r2SCAN meta-GGA run on K2AcReN4 (I-4) finished: energy offset between the first and second valence bands = 0.00 eV
r2SCAN meta-GGA run on BaPd12Si6 (R-3m) finished: density of electronic states at εF = 0.46 per eV per atom
r2SCAN+rVV10 run on RuAl(110) on Ca-ended CaZrO3(010) (orthorhombic perovskite structure) finished: interfacial distance = 2.38 angstrom
r2SCAN+rVV10 run on LiAu2Ga2 (P-3m1) finished: shear modulus G = 35 GPa, Young's modulus E = 94 GPa
r2SCAN meta-GGA run on La5Al2Sn5 (C2/m) (remark: metallic, and in good metals electrons carry most of the heat) finished: Pugh ratio (K/G) = 1.90, longitudinal sound velocity = 3.92 km/s, shear wave velocity = 2.18 km/s, average sound velocity = 2.43 km/s, characteristic Debye temperature Θ = 233 K, minimum lattice thermal conductivity = 0.48 W m⁻¹ K⁻¹
DFT-LDA run on W4Mn3Cr5Ge2Si2 (Fmm2) (remark: doubtful: it includes the strain energy of another functional's geometry) finished: formation enthalpy = 0.00 eV per atom
r2SCAN meta-GGA run on Cs2TlBiF6 (Fm-3m) finished: nearest-neighbour Bi–F distance = 2.25 angstrom, nearest-neighbour Tl–F distance = 2.64 angstrom, nearest-neighbour Cs–F distance = 3.47 angstrom
r2SCAN meta-GGA run on Sr3N2 (Ia-3) finished: E_above_hull = 20 meV atom⁻¹, E_coh = 3.65 eV per atom, calculated density = 4.20 g/cm3
r2SCAN meta-GGA run on U3Si2 (P4/mbm) finished: principal component of the electric field gradient at the silicon site = 1.31 ×10²¹ V/m², (Vxx − Vyy)/Vzz at the Si site = 0.24
r2SCAN meta-GGA run on Ti4TaMn5 (P4/mmm) finished: CIE L* = 76, redness (a*) = 0.00, colour coordinate b* = -3, C* value in CIELAB color space = 3
GGA-PBEsol run on V6SiAs (Pm-3) (remark: doubtful) finished: electron-phonon coupling constant λ = 1.358, electron mean free path at 300 K = 1.262 nm
r2SCAN meta-GGA run on SmBi2O4Cl (P4/mmm) finished: nearest-neighbour Bi–O distance = 2.23 angstrom, nearest-neighbour Sm–O distance = 2.42 angstrom, nearest-neighbour Bi–Cl distance = 3.40 angstrom
r2SCAN meta-GGA run on MoPt9Cu2 (P4/mmm) finished: nearest-neighbour Pt–Cu distance = 2.71 angstrom, NN Pt–Pt separation = 2.74 angstrom, nearest-neighbour Mo–Pt distance = 2.75 angstrom
r2SCAN meta-GGA run on ScGaO2 (P21/c) finished: calculated density = 4.56 g/cm3, formation energy ΔEcp relative to the most competing phases = 141 meV atom⁻¹, E_coh = 5.85 eV per atom, density of states at the Fermi level = 0.07 per eV per atom
HSE06+SOC run on C40 CrSi2 (P6222), positive charge carriers (holes) finished: S (300 K, doping 1e+18 cm⁻³) = 622 μV K⁻¹, S (300 K, doping 1e+19 cm⁻³) = 424 μV K⁻¹, S (300 K, doping 1e+20 cm⁻³) = 232 μV K⁻¹, S (300 K, doping 1e+21 cm⁻³) = 87 μV K⁻¹
r2SCAN meta-GGA run on K2Ca4USi4O16 (P-1) finished: E_above_hull = 3 meV atom⁻¹, E_coh = 6.12 eV per atom, calculated density = 3.59 g/cm3, formation energy per atom including spin-orbit coupling = -3.176 eV per atom
r2SCAN meta-GGA run on Sr2Ca2Pt3 (R-3m) finished: nearest-neighbour Ca–Pt distance = 2.98 angstrom, nearest-neighbour Sr–Pt distance = 3.07 angstrom
HSE06 hybrid DFT run on C2H5N5 (P31) finished: calculated Eg^dir = 6.76 eV, bandgap calculated with spin–orbit coupling (SOC) = 6.71 eV
GGA-PBEsol run on VFe4Pd (F-43m) (remark: doubtful; without LO-TO splitting) finished: highest Γ-point phonon frequency = 389 cm-1
HSE06 hybrid DFT run on Sr2Cu3O4Cl2 (I4/mmm) finished: maximum absolute site-projected moment within Cu spheres = 0.72 μ_B; vs experimental value: ordered moment 0.8 μB (single crystal, for Cu, 10 K, neutron diffraction)
r2SCAN meta-GGA run on ScTiAg (Cmcm) finished: dip position in the reflection spectrum = 570 nm, reflectivity at the dip wavelength = 54 %
r2SCAN+rVV10 run on a-Hf0.55Ti0.45O2 (remark: a learned potential made the glass) finished: mean Born charge of Hf = 5.24 e, mean Born charge of O = -2.56 e, mean Born charge of Ti = 4.99 e
r2SCAN+rVV10 with HSE06 band edges run on orthorhombic Ba2ZnAs2(010)/rock-salt MgO(100) stack finished: VBO (Ba2ZnAs2 − MgO) = 3.36 eV, CBO (Ba2ZnAs2 − MgO) = -2.21 eV
r2SCAN meta-GGA run on Cd5S2Se3 (I4/mmm), -2.4% uniaxial strain along [001] finished: lattice parameter along the a axis = 3.995 angstrom, cell length c = 27.29 angstrom, calculated density = 6.581 g/cm3, mean nearest-neighbour distance = 2.689 angstrom, minimum first-shell distance around Cd = 2.609 angstrom, longest Cd bond length in the first coordination shell = 2.826 angstrom